DFT results

- LaAg₂O₄ (space group C2/c), calculated at 600 K: r2SCAN median free path (heat carriers) 29 nm, median speed (heat carriers) 2.4 km/s, median lifetime (heat carriers) 10 ps
- La₁₁Cu₄Zn₉ (space group Cmmm): r2SCAN resistivity times mean free path along worst axis 52.6 ×10⁻¹⁶ Ω m²
- Ag₂MnInS₄ (space group I-4): r2SCAN electrons per atom (filled shells, In 5p) 1.6, electrons per atom (filled shells, S 3p) 4.8, band centre from the Fermi level (filled shells, S 3p) -3.04 eV
- Bi₃Se₄(0001) on TmAu(111): r2SCAN+rVV10 work of separation 2.84 J/m², shortest distance across 2.72 Å, contact potential 1.95 eV
- Zr₅AlSn₃ (0001) (space group P6₃/mcm): r2SCAN work function 3.53 eV
- AlPSe₄ (space group P-42c): r2SCAN and r2SCAN+rVV10 refractive indices for light polarised (across c) 2.318, refractive indices for light polarised (along c) 2.343
- Na₂MnPuS₄ (space group P2/m): r2SCAN shifted to the HSE06 gap refractive index at long wavelengths 2.52, electronic permittivity 6.34, refractive index at 589 nm 2.35, birefringence at long wavelengths 0.481, birefringence at 589 nm 0.359, onset of direct absorption at 1 per μm 1.43 eV
- RbK₂InCl₄ (space group P2/m), (001) plane strained biaxially by -1.5%: PBEsol lowest optical phonon at the zone centre (negative if imaginary) 37.81 cm⁻¹, mean electronic relative permittivity 2.949, long-wavelength refractive index (mean over directions) 1.717
- SrWF₆ (space group P-1): r2SCAN+U elastic constant (C44) 59.1 GPa, elastic constant (C55) 17.4 GPa, elastic constant (C66) 19.1 GPa, elastic constant (C14) -14.7 GPa, elastic constant (C15) -8.4 GPa, elastic constant (C16) 5.0 GPa
- Cu₂Ga₂TeS₃ (space group C2): HSE06 calculated least direct gap 1.81 eV, density 4.87 g/cm³, energy above competing phases 40 meV/atom
- CaTa₂O(P₄O₁₃)(P₂O₇) (space group C2/m): r2SCAN energy above hull 0.0 meV/atom, cohesive energy 5.90 eV/atom, density 3.51 g/cm³, formation energy with spin-orbit coupling -2.637 eV/atom
- ZrSnS₄ (space group Cm), freestanding sheet, 1-layer: LDA calculated smallest direct gap 0.755 eV
- Gd₃RbNa₂S₆ (space group C2/m): r2SCAN lowest optical phonon at the zone centre (negative if imaginary) 75.30 cm⁻¹
- LiBa₂ReN₄ (space group P2₁/m), Mg_Li defect, under the most favorable growth conditions for the defect: r2SCAN with HSE06 band edges formation energy with Fermi level at valence band top (charge +1) -2.46 eV, formation energy with Fermi level at valence band top (charge 0) 0.31 eV
- AlP(001) covered by YB₁₂: r2SCAN with HSE06 band edges (remark: this method failed its lab check) electron barrier 0.53 eV, hole barrier 1.72 eV
- CsCl-type CsI (space group Pm-3m): PBEsol volume 45.8 Å³/atom; vs experiment: volume 47.62 Å³/atom (diffraction)
- V₂S₃ (space group R-3c), pressure: 4 GPa: PBEsol lowest optical phonon at the zone centre (negative if imaginary) 148.3 cm⁻¹
- ordered Mg₀.₅Hg₀.₅Se (space group Pmn2₁): PET-OMAD-S (machine-learned potential) energy of formation -0.66 eV/atom
- struvite-type KMgAsO₄·6H₂O, conduction-band electrons: HSE06+SOC highest power factor over relaxation time (300 K) 3.0 ×10¹⁰ W/(m K² s), highest power factor over relaxation time (600 K) 8.4 ×10¹⁰ W/(m K² s), highest power factor over relaxation time (900 K) 15 ×10¹⁰ W/(m K² s)
- CoNiCu₂ (11-20) (space group R3m), 6.2 Å thin film: HISS (remark: doubtful: it includes the strain energy of another functional's geometry) surface energy 1.44 J/m2
- SrCa2Te3 (space group Immm), interstitial H: DD-RSH-CAM transition level above valence band (+1/-1) 1.34 eV, transition level below conduction band (+1/-1) 1.43 eV
- CrCo₂Ge (110) (space group Fm-3m), 4.0 Å thin film: r2SCAN (remark: doubtful) density of states within about 0.2 eV of the Fermi level 0.769 states/eV per atom, spin polarisation near the Fermi level 28.15 %, largest spin moment on one atom 3.315 μB
- Gd₂Mo₃O₁₂ (space group C2/c): r2SCAN mean electron mass 3.10 m_e
- black P (space group Cmce), at 600 K: r2SCAN+rVV10 median speed (heat carriers along the worst direction) 2.2 km/s, median lifetime (heat carriers along the worst direction) 15 ps